Calculated properties

crystal	symmetry	system	theory	remark	result	experiment
Zr2CuAg	Pmma	-	DFT (r2SCAN)	-	partial DOS of Zr 4d states at E<sub>F</sub> per eV and Zr atom 0.76; partial DOS of Cu 3d states at E<sub>F</sub> per eV and Cu atom 0.058; partial DOS of Ag 4d states at E<sub>F</sub> per eV and Ag atom 0.037	-
ordered HgS<sub>0.5</sub>Se<sub>0.25</sub>Te<sub>0.25</sub>	Amm2	-	DFT (PBEsol)	-	bulk modulus B<sub>0</sub> 52 GPa	-
S in place of Ge or Si at the interface of Si0.5Ge0.5 on Si(110)	-	1.19×10¹⁴ per cm²	hybrid DFT (HSE06)	the alloy is an ordered stand-in	dopant segregation energy (interface minus Si bulk) -0.10 eV; impurity segregation energy (interface minus bulk Si<sub>0.5</sub>Ge<sub>0.5</sub>) 0.04 eV; transfer energy from bulk Si to bulk Si<sub>0.5</sub>Ge<sub>0.5</sub> -0.15 eV	-
MgPd<sub>2</sub>PtO<sub>6</sub>	Cmmm	at 300 K	DFT (r2SCAN)	-	frequency at which the normalised accumulated lattice thermal conductivity for 100 nm crystallites reaches 50% 110 1/cm; frequency at which the normalised accumulated lattice thermal conductivity for 100 nm crystallites reaches 90% 324 1/cm	-
Ba<sub>2</sub>MgF<sub>6</sub>	I4/mmm	holes	HSE06 with spin–orbit coupling	The holes are so heavy that they may hop rather than move in bands, which the calculation assumes	peak τ-scaled power factor σS²/τ at 300 K 24 ×10¹⁰ W/(m K² s); peak τ-scaled power factor σS²/τ at 600 K 33 ×10¹⁰ W/(m K² s); peak τ-scaled power factor σS²/τ at 900 K 34 ×10¹⁰ W/(m K² s)	-
YScTe<sub>2</sub>Se<sub>2</sub>	C2/c	-	DFT (r2SCAN)	-	E<sub>hull</sub> (compound itself excluded from the hull) 69 meV per atom	-
LiGeSe2	P-1	Br on Se's site, site 2i at 0.26 0.66 0.07	DD-RSH-CAM	-	(+1/−1) defect level above the top of the valence band 1.78 eV; (+1/−1) defect level below the bottom of the conduction band 0.83 eV	-
xenotime-type ScPO<sub>4</sub>	-	-	r2SCAN+rVV10	-	calculated electronic band gap 5.24 eV	optical gap = 7.0 eV (single crystal, excitonic)